NiFe4Hf in #216 by PBEsol+DMFT => electronic heat capacity coefficient γ 154.62 mJ/(mol K²)
Zn3La2Si6 in #63 by r²SCAN => energy above hull 46 meV/atom, cohesive energy 4.06 eV/atom, states at Fermi level 0.24 per eV per atom, unenhanced Sommerfeld coefficient 6.3 mJ/(mol K²), density 5.03 g/cm³
GaPtPdSc in #216 by r²SCAN => energy above hull 36 meV/atom, cohesive energy 5.15 eV/atom, states at Fermi level 0.45 per eV per atom, unenhanced Sommerfeld coefficient 4.24 mJ/(mol K²), density 10.82 g/cm³, formation energy with spin-orbit coupling -0.966 eV/atom
L12 SnNi3 in #221 by r²SCAN => energy above hull 6 meV/atom, cohesive energy 4.43 eV/atom, states at Fermi level 0.53 per eV per atom, unenhanced Sommerfeld coefficient 5.04 mJ/(mol K²), density 9.76 g/cm³, formation energy with spin-orbit coupling -0.128 eV/atom; vs measured: SnNi3 (LT, P63/mmc): formation enthalpy -93.8 kJ/mol, or -0.243 eV/atom (298 K); SnNi3 (P63/mmc): Sommerfeld coefficient 9 mJ/(mol K²) (from the heat capacity, on a polycrystal)
AlGaNi4Ti2 in #164 by r²SCAN => energy above hull 53 meV/atom, cohesive energy 4.84 eV/atom, states at Fermi level 0.66 per eV per atom, unenhanced Sommerfeld coefficient 12.48 mJ/(mol K²), density 6.80 g/cm³
Ir2CrGa in I4/mmm by r²SCAN => energy above hull 0.0 meV/atom, cohesive energy 5.55 eV/atom, states at Fermi level 0.28 per eV per atom, unenhanced Sommerfeld coefficient 2.64 mJ/(mol K²), density 15.3 g/cm³, formation energy with spin-orbit coupling -0.386 eV/atom
chromium titanium aluminum carbide (TiCr2AlC2) in #194, +2% uniaxial deformation along [0001], cell otherwise fixed by PBEsol+DMFT => electronic heat capacity coefficient γ 19.092 mJ/(mol K²)
ordered In0.5Ga0.5F3 in #148 by GGA-PBEsol => mean electronic relative permittivity 2.353, mean linear thermal expansion coefficient at 300 K 22.98 10⁻⁶/K, thermal expansion coefficient across the c axis at 300 K 35.41 10⁻⁶/K, mean Grüneisen parameter at 300 K 0.556, heat capacity at constant pressure at 300 K 84.92 J/(mol K), entropy at 298.15 K 98.04 J/(mol K)
Ni5TiP in #123 by r²SCAN => energy above hull 30 meV/atom, cohesive energy 4.96 eV/atom, states at Fermi level 0.49 per eV per atom, unenhanced Sommerfeld coefficient 8.19 mJ/(mol K²), density 7.65 g/cm³
Ga3O7As in #160 by r²SCAN => isochoric heat capacity (50 K) 30 J/(mol K), isochoric heat capacity (100 K) 81 J/(mol K), isochoric heat capacity (200 K) 156 J/(mol K), isochoric heat capacity (298 K) 198 J/(mol K), isochoric heat capacity (600 K) 248 J/(mol K), isochoric heat capacity (1000 K) 264 J/(mol K)
In5CuSe8 in #111 by r2SCAN+rVV10 => vibrational entropy (50 K) 99 J/(mol K), vibrational entropy (100 K) 237 J/(mol K), vibrational entropy (200 K) 437 J/(mol K), vibrational entropy (298 K) 568 J/(mol K), vibrational entropy (600 K) 806 J/(mol K), vibrational entropy (1000 K) 984 J/(mol K)
Bi2GeSe4 in R3m by r2SCAN+rVV10 => vibrational entropy (50 K) 55.3 J/(mol K), vibrational entropy (100 K) 135.8 J/(mol K), vibrational entropy (200 K) 243.6 J/(mol K), vibrational entropy (298 K) 310.1 J/(mol K), vibrational entropy (600 K) 430.5 J/(mol K), vibrational entropy (1000 K) 519.4 J/(mol K)